Within r2SCAN, TbFe2B2 (space group I4/mmm) is found to have a vibrational entropy (50 K) of 7.0 J/(mol K), a vibrational entropy (100 K) of 28.5 J/(mol K), a vibrational entropy (200 K) of 73.0 J/(mol K), a vibrational entropy (298 K) of 110.0 J/(mol K), a vibrational entropy (600 K) of 187.5 J/(mol K) and a vibrational entropy (1000 K) of 249.0 J/(mol K).
Within r2SCAN, BaMnAsF (space group P4/nmm) is found to have a vibrational entropy (50 K) of 15.2 J/(mol K), a vibrational entropy (100 K) of 48.0 J/(mol K), a vibrational entropy (200 K) of 102.0 J/(mol K), a vibrational entropy (298 K) of 138.8 J/(mol K), a vibrational entropy (600 K) of 206.4 J/(mol K) and a vibrational entropy (1000 K) of 256.8 J/(mol K).
Within r2SCAN+rVV10, C$_{12}$H$_{12}$Ag$_2$CoN$_8$ (space group P-42$_1$c) is found to have a vibrational entropy (50 K) of 52 J/(mol K), a vibrational entropy (100 K) of 144 J/(mol K), a vibrational entropy (200 K) of 294 J/(mol K), a vibrational entropy (298 K) of 416 J/(mol K), a vibrational entropy (600 K) of 738 J/(mol K) and a vibrational entropy (1000 K) of 1064 J/(mol K).
LaCuFeO$_4$(O$_2$) (space group P1) was studied in r2SCAN+U, where its vibrational entropy (50 K) equals 19.8 J/(mol K), its vibrational entropy (100 K) equals 61.2 J/(mol K), its vibrational entropy (200 K) equals 141.3 J/(mol K), its vibrational entropy (298 K) equals 206.1 J/(mol K), its vibrational entropy (600 K) equals 342.0 J/(mol K) and its vibrational entropy (1000 K) equals 450.9 J/(mol K).
Within r2SCAN, CaMg$_2$P$_2$ (space group P-3m1) is found to have a vibrational entropy (50 K) of 5.0 J/(mol K), a vibrational entropy (100 K) of 28.5 J/(mol K), a vibrational entropy (200 K) of 83.0 J/(mol K), a vibrational entropy (298 K) of 125.0 J/(mol K), a vibrational entropy (600 K) of 207.0 J/(mol K) and a vibrational entropy (1000 K) of 269.5 J/(mol K).
Within r2SCAN, Ba$_5$Nb$_3$O$_3$F$_{20}$ (space group P6$_3$/m) is found to have a vibrational entropy (50 K) of 96 J/(mol K), a vibrational entropy (100 K) of 279 J/(mol K), a vibrational entropy (200 K) of 601 J/(mol K), a vibrational entropy (298 K) of 849 J/(mol K), a vibrational entropy (600 K) of 1339 J/(mol K) and a vibrational entropy (1000 K) of 1724 J/(mol K).
Na$_2$Zn$_2$Si$_2$O$_7$ (space group Ama2) was studied in r2SCAN, where its vibrational entropy (50 K) equals 16 J/(mol K), its vibrational entropy (100 K) equals 65 J/(mol K), its vibrational entropy (200 K) equals 165 J/(mol K), its vibrational entropy (298 K) equals 248 J/(mol K), its vibrational entropy (600 K) equals 433 J/(mol K) and its vibrational entropy (1000 K) equals 588 J/(mol K).
Within r2SCAN, AlCr$_5$Se$_8$ (space group F-43m) is found to have a vibrational entropy (50 K) of 38 J/(mol K), a vibrational entropy (100 K) of 136 J/(mol K), a vibrational entropy (200 K) of 314 J/(mol K), a vibrational entropy (298 K) of 438 J/(mol K), a vibrational entropy (600 K) of 673 J/(mol K) and a vibrational entropy (1000 K) of 850 J/(mol K).
perovskite BaZrS$_3$ (space group Pnma) was studied in r2SCAN+rVV10, where its vibrational entropy (50 K) equals 22.5 J/(mol K), its vibrational entropy (100 K) equals 62.5 J/(mol K), its vibrational entropy (200 K) equals 127.5 J/(mol K), its vibrational entropy (298 K) equals 172.0 J/(mol K), its vibrational entropy (600 K) equals 256.0 J/(mol K) and its vibrational entropy (1000 K) equals 319.0 J/(mol K). When it is measured, the standard entropy is 173.4 J/(mol K) (powder, 298.15 K, low-temperature calorimetry).
Within r2SCAN, β-NaFeO2-type LiGaSe$_2$ is found to have a vibrational entropy (50 K) of 17.2 J/(mol K), a vibrational entropy (100 K) of 46.0 J/(mol K), a vibrational entropy (200 K) of 94.4 J/(mol K), a vibrational entropy (298 K) of 129.2 J/(mol K), a vibrational entropy (600 K) of 195.6 J/(mol K) and a vibrational entropy (1000 K) of 246.0 J/(mol K).
Within r2SCAN+rVV10, Y2SeS2 (space group Immm) is found to have a vibrational entropy (50 K) of 18.0 J/(mol K), a vibrational entropy (100 K) of 55.0 J/(mol K), a vibrational entropy (200 K) of 119.0 J/(mol K), a vibrational entropy (298 K) of 163.5 J/(mol K), a vibrational entropy (600 K) of 247.5 J/(mol K) and a vibrational entropy (1000 K) of 310.0 J/(mol K).
Ag$_2$CdSiSe$_2$S$_2$ (space group C2) was studied in r2SCAN, where its vibrational entropy (50 K) equals 64.8 J/(mol K), its vibrational entropy (100 K) equals 135.2 J/(mol K), its vibrational entropy (200 K) equals 238.4 J/(mol K), its vibrational entropy (298 K) equals 308.8 J/(mol K), its vibrational entropy (600 K) equals 441.6 J/(mol K) and its vibrational entropy (1000 K) equals 542.4 J/(mol K).
Within r2SCAN, half-Heusler TaFeSb (space group F-43m) is found to have a vibrational entropy (50 K) of 6.3 J/(mol K), a vibrational entropy (100 K) of 25.5 J/(mol K), a vibrational entropy (200 K) of 62.4 J/(mol K), a vibrational entropy (298 K) of 88.8 J/(mol K), a vibrational entropy (600 K) of 138.9 J/(mol K) and a vibrational entropy (1000 K) of 176.7 J/(mol K).
B<sub>6</sub>MnO<sub>18</sub>Sr<sub>6</sub>Y (space group P-1, no. 2) was studied in r2SCAN+U, where its vibrational entropy (50 K) equals 38 J/(mol K), its vibrational entropy (100 K) equals 160 J/(mol K), its vibrational entropy (200 K) equals 403 J/(mol K), its vibrational entropy (298 K) equals 602 J/(mol K), its vibrational entropy (600 K) equals 1037 J/(mol K) and its vibrational entropy (1000 K) equals 1405 J/(mol K).
Within r2SCAN+rVV10, Sr$_4$PBr$_5$ (space group C2/m) is found to have a vibrational entropy (50 K) of 80 J/(mol K), a vibrational entropy (100 K) of 193 J/(mol K), a vibrational entropy (200 K) of 344 J/(mol K), a vibrational entropy (298 K) of 440 J/(mol K), a vibrational entropy (600 K) of 611 J/(mol K) and a vibrational entropy (1000 K) of 738 J/(mol K).
Within r2SCAN+rVV10, AcBr$_3$ (space group P6$_3$/m) is found to have a vibrational entropy (50 K) of 30.8 J/(mol K), a vibrational entropy (100 K) of 79.2 J/(mol K), a vibrational entropy (200 K) of 141.6 J/(mol K), a vibrational entropy (298 K) of 180.0 J/(mol K), a vibrational entropy (600 K) of 249.2 J/(mol K) and a vibrational entropy (1000 K) of 300.0 J/(mol K).
Zr2V3Ru (space group P63/mmc) was studied in r2SCAN, where its vibrational entropy (50 K) equals 9.6 J/(mol K), its vibrational entropy (100 K) equals 47.4 J/(mol K), its vibrational entropy (200 K) equals 123.0 J/(mol K), its vibrational entropy (298 K) equals 176.4 J/(mol K), its vibrational entropy (600 K) equals 277.2 J/(mol K) and its vibrational entropy (1000 K) equals 352.8 J/(mol K).
Within r2SCAN, Mg$_2$TaN$_3$ (space group C2/c) is found to have a vibrational entropy (50 K) of 4.2 J/(mol K), a vibrational entropy (100 K) of 18.6 J/(mol K), a vibrational entropy (200 K) of 57.0 J/(mol K), a vibrational entropy (298 K) of 94.8 J/(mol K), a vibrational entropy (600 K) of 181.8 J/(mol K) and a vibrational entropy (1000 K) of 253.8 J/(mol K).
ordered Hg$_{0.5}$Zn$_{0.5}$Se (space group P-4m2) was studied in r2SCAN+rVV10, where its vibrational entropy (50 K) equals 18.4 J/(mol K), its vibrational entropy (100 K) equals 38.8 J/(mol K), its vibrational entropy (200 K) equals 67.8 J/(mol K), its vibrational entropy (298 K) equals 86.4 J/(mol K), its vibrational entropy (600 K) equals 120.6 J/(mol K) and its vibrational entropy (1000 K) equals 146.0 J/(mol K).
KH3PO3F (space group P21/c) was studied in r2SCAN, where its vibrational entropy (50 K) equals 23.4 J/(mol K), its vibrational entropy (100 K) equals 62.1 J/(mol K), its vibrational entropy (200 K) equals 122.4 J/(mol K), its vibrational entropy (298 K) equals 167.4 J/(mol K), its vibrational entropy (600 K) equals 269.1 J/(mol K) and its vibrational entropy (1000 K) equals 361.8 J/(mol K).
Within r2SCAN, ordered ZnSiAs$_{1.5}$P$_{0.5}$ (space group C2) is found to have a vibrational entropy (50 K) of 10.4 J/(mol K), a vibrational entropy (100 K) of 34.0 J/(mol K), a vibrational entropy (200 K) of 78.0 J/(mol K), a vibrational entropy (298 K) of 111.2 J/(mol K), a vibrational entropy (600 K) of 176.4 J/(mol K) and a vibrational entropy (1000 K) of 226.0 J/(mol K).
Sr2SnO4 (space group P42/ncm) was studied in r2SCAN, where its vibrational entropy (50 K) equals 13.3 J/(mol K), its vibrational entropy (100 K) equals 49.0 J/(mol K), its vibrational entropy (200 K) equals 118.3 J/(mol K), its vibrational entropy (298 K) equals 172.2 J/(mol K), its vibrational entropy (600 K) equals 282.1 J/(mol K) and its vibrational entropy (1000 K) equals 368.2 J/(mol K).
Within r2SCAN, GaSnAsO6 (space group P-31c) is found to have a vibrational entropy (50 K) of 4.5 J/(mol K), a vibrational entropy (100 K) of 24.3 J/(mol K), a vibrational entropy (200 K) of 79.2 J/(mol K), a vibrational entropy (298 K) of 134.1 J/(mol K), a vibrational entropy (600 K) of 262.8 J/(mol K) and a vibrational entropy (1000 K) of 369.9 J/(mol K).
Within r2SCAN, BaCaCoN2 (space group C2/m) is found to have a vibrational entropy (50 K) of 13.5 J/(mol K), a vibrational entropy (100 K) of 41.5 J/(mol K), a vibrational entropy (200 K) of 93.5 J/(mol K), a vibrational entropy (298 K) of 133.0 J/(mol K), a vibrational entropy (600 K) of 213.0 J/(mol K) and a vibrational entropy (1000 K) of 274.5 J/(mol K).
Within r2SCAN+rVV10, Ca$_2$P$_2$Se$_6$ (space group R-3) is found to have a vibrational entropy (50 K) of 48 J/(mol K), a vibrational entropy (100 K) of 129 J/(mol K), a vibrational entropy (200 K) of 254 J/(mol K), a vibrational entropy (298 K) of 341 J/(mol K), a vibrational entropy (600 K) of 506 J/(mol K) and a vibrational entropy (1000 K) of 631 J/(mol K).
Cs3Mo2Cl9 (space group P63/mmc) was studied in r2SCAN+U+rVV10, where its vibrational entropy (50 K) equals 99 J/(mol K), its vibrational entropy (100 K) equals 234 J/(mol K), its vibrational entropy (200 K) equals 427 J/(mol K), its vibrational entropy (298 K) equals 554 J/(mol K), its vibrational entropy (600 K) equals 791 J/(mol K) and its vibrational entropy (1000 K) equals 969 J/(mol K).
B$_3$AsO$_6$ (space group C2) was studied in r2SCAN, where its vibrational entropy (100 K) equals 35 J/(mol K), its vibrational entropy (200 K) equals 86 J/(mol K), its vibrational entropy (298 K) equals 133 J/(mol K), its vibrational entropy (600 K) equals 252 J/(mol K) and its vibrational entropy (1000 K) equals 362 J/(mol K).
Ag2CuMnO4 (space group P2/m) was studied in r2SCAN+U, where its vibrational entropy (50 K) equals 18.4 J/(mol K), its vibrational entropy (100 K) equals 54.4 J/(mol K), its vibrational entropy (200 K) equals 124.0 J/(mol K), its vibrational entropy (298 K) equals 181.6 J/(mol K), its vibrational entropy (600 K) equals 304.0 J/(mol K) and its vibrational entropy (1000 K) equals 401.6 J/(mol K).
Within r2SCAN+U, MgMnInO4 (space group P4122) is found to have a vibrational entropy (50 K) of 5.6 J/(mol K), a vibrational entropy (100 K) of 25.9 J/(mol K), a vibrational entropy (200 K) of 77.0 J/(mol K), a vibrational entropy (298 K) of 124.6 J/(mol K), a vibrational entropy (600 K) of 228.9 J/(mol K) and a vibrational entropy (1000 K) of 314.3 J/(mol K).
BiMg$_2$InO$_6$ (space group R3) was studied in r2SCAN, where its vibrational entropy (50 K) equals 9 J/(mol K), its vibrational entropy (100 K) equals 38 J/(mol K), its vibrational entropy (200 K) equals 112 J/(mol K), its vibrational entropy (298 K) equals 180 J/(mol K), its vibrational entropy (600 K) equals 331 J/(mol K) and its vibrational entropy (1000 K) equals 453 J/(mol K).
Within r2SCAN+U, SrMg$_{14}$NiO$_{16}$ (space group P4/mmm) is found to have a vibrational entropy (50 K) of 13 J/(mol K), a vibrational entropy (100 K) of 74 J/(mol K), a vibrational entropy (200 K) of 298 J/(mol K), a vibrational entropy (298 K) of 515 J/(mol K), a vibrational entropy (600 K) of 998 J/(mol K) and a vibrational entropy (1000 K) of 1389 J/(mol K).
half-Heusler ScPdBi (space group F-43m) was studied in r2SCAN, where its vibrational entropy (50 K) equals 14.4 J/(mol K), its vibrational entropy (100 K) equals 42.6 J/(mol K), its vibrational entropy (200 K) equals 85.5 J/(mol K), its vibrational entropy (298 K) equals 113.7 J/(mol K), its vibrational entropy (600 K) equals 164.7 J/(mol K) and its vibrational entropy (1000 K) equals 202.8 J/(mol K).